monoclinic Ge$_{3}$Li$_{2}$N$_{4}$O (space group Cm), gap: HSE06, wavelength: 589, thickness: 500 | r²SCAN with independent particles and HSE06's gap | spread in the absorption edge across light polarizations 1.28 eV | α(589 nm) 0.00 per μm | photovoltaic efficiency limit for an absorber thickness of 500 nm 1.7 % | IPA optical dielectric constant 4.26 | Abbe no. 29.7
tetragonal B$_{3}$BeMo$_{4}$ (space group I4/mcm) | DFT (PBE) | E$_{form}$ -0.35 eV/atom
rhombohedral LaRbSe$_{2}$ (space group R$\bar{3}$m) | HSEsol | average volume per atom 33.1 Å3/atom [lab value: volume = 33.60 Å³/atom (153 K, diffraction)]
La5Sn3C (space group P63/mcm) | r²SCAN+rVV10 | E$_{form}$ -0.77 eV/atom
YPt4Cd (space group F-43m), compare: elements | DFT (PBEsol) | GGA-PBEsol atomic volume 17.67 Å3/atom | formation energy calculated with the PBEsol functional -0.801 eV/atom
cubic ordered Ga$_{0.25}$Al$_{0.75}$ (space group Pm$\bar{3}$m) | r2SCAN meta-GGA | average volume per atom 16.1 Å3/atom
zinc-blende InP (space group F-43m), +2.4% uniaxial strain along [111] | DFT (PBEsol) | lattice parameter a 5.908 Å | mass per unit volume 4.700 g/cm³ | mean nearest-neighbour distance 2.552 Å | shortest In–neighbor distance in the first coordination shell 2.552 Å | longest In–X distance (X = first-shell neighbor) 2.576 Å | ⟨ε$_{⊥}$⟩ -0.543 % [lab value: unstrained InP (F-43m): a = 5.86 Å (single crystal, 300 K), density = 4.8 g/cm³ (given as specific gravity)]
TiTaGe2 (space group P4/mmm) | r2SCAN meta-GGA | bulk modulus K 141 GPa
NaCl-type CaTe | DFT-LDA | computed electronic band gap 1.37 eV [lab value: optical gap = 4.1 eV]
tetragonal Ni$_{4}$Sn$_{2}$Y (space group P4$_{2}$/mnm) | r2SCAN meta-GGA (remark: the magnetic order is undecided) | total magnetic moment per atom 0.13 μB/atom
tetragonal Al$_{2}$MgSe$_{4}$ (space group I$\bar{4}$) | r²SCAN+rVV10 | mass per unit volume 3.72 g/cm³ | signed distance to the hull of all other phases (positive above) -23 meV atom⁻¹ | cohesive energy (E$_{coh}$) 4.02 eV/atom
cubic NaPd (space group Fd$\bar{3}$m) | DFT (PBEsol) | computed electronic band gap 0.00 eV
orthorhombic BrSbSe (space group Pnma) | r²SCAN+D4 | mass per unit volume 5.29 g/cm³ | signed distance to the hull of all other phases (positive above) -34 meV atom⁻¹ [lab value: density = 5.57 g/cm³ (298 K, X-ray)]
orthorhombic KRbSe$_{2}$Te (space group Cmc2$_{1}$) | r2SCAN meta-GGA | E$_{form}$ -0.97 eV/atom
tetragonal IrNb (space group P4/mmm) | MACE-MPA-0 (machine-learned potential) | E$_{form}$ -0.51 eV/atom
wurtzite OZn, at 2 GPa | DFT (PBEsol) | elastic modulus C$_{13}$ 122.0 GPa | elastic modulus C$_{33}$ 223.0 GPa | elastic modulus C$_{44}$ 33.86 GPa | Poisson's ratio from the Hill-averaged bulk and shear moduli 0.388 | longitudinal sound velocity v$_{l}$ (polycrystalline) 5.960 km s⁻¹ | shear sound speed (polycrystalline) 2.552 km s⁻¹ [lab value: OZn (P63mc) at ambient pressure: C13 = 105.1 GPa (single crystal), C33 = 210.9 GPa (single crystal), Poisson's ratio = 0.35, longitudinal speed of sound = 6.4 km/s (300 K), transverse speed of sound = 2945 m/s (single crystal, thickness shear mode); OZn (hexagonal, P63mc) at ambient pressure: C44 = 44 GPa]
orthorhombic O$_{2}$ScTl (space group Pmmn) | r2SCAN meta-GGA | mass per unit volume 6.99 g/cm³ | cohesive energy (E$_{coh}$) 5.57 eV/atom
cubic Li (space group Im$\bar{3}$m) | DFT (PBEsol) | average volume per atom 20.3 Å3/atom [lab value: volume = 21.61 Å³/atom (293 K, diffraction)]
tetragonal CuFePd$_{2}$ (space group I4/mmm) | DFT (PBE) | total magnetic moment per atom 0.95 μB/atom
hexagonal CoScSi (space group P6$_{3}$/mmc) | r2SCAN meta-GGA | max. atomic moment 0.89 μB | magnetization 0.00 T | modulus of the electron spin polarization P(E$_{F}$) 0.0 % | energy advantage of parallel spin alignment over the best alternative arrangement -37 meV per magnetic atom
orthorhombic As$_{6}$Fe$_{2}$Os (space group Pnnm) | r2SCAN meta-GGA | mass per unit volume 8.80 g/cm³ | signed distance to the hull of all other phases (positive above) 13 meV atom⁻¹ | cohesive energy (E$_{coh}$) 4.02 eV/atom
rhombohedral CuLaS$_{2}$ (space group R$\bar{3}$m) | r2SCAN meta-GGA | mass per unit volume 3.747 g/cm³ | mean nearest-neighbour distance 2.309 Å | lattice parameter a 4.418 Å | unit-cell edge length c 20.97 Å | mean distance between the S site and its first-shell neighbors 2.112 Å [lab value: CuLaS2 (monoclinic, P21/c): density = 5.3 g/cm³ (single crystal, X-ray density)]
WMoS3Te, sheet | r2SCAN meta-GGA | computed electronic band gap 1.58 eV
orthorhombic MoPt$_{2}$ (space group Immm) | BLYP | density of electronic states g(E) within roughly 0.2 eV on either side of the Fermi level 0.635 states/eV per atom | average band velocity magnitude at E$_{F}$ 5.232 10⁵ m/s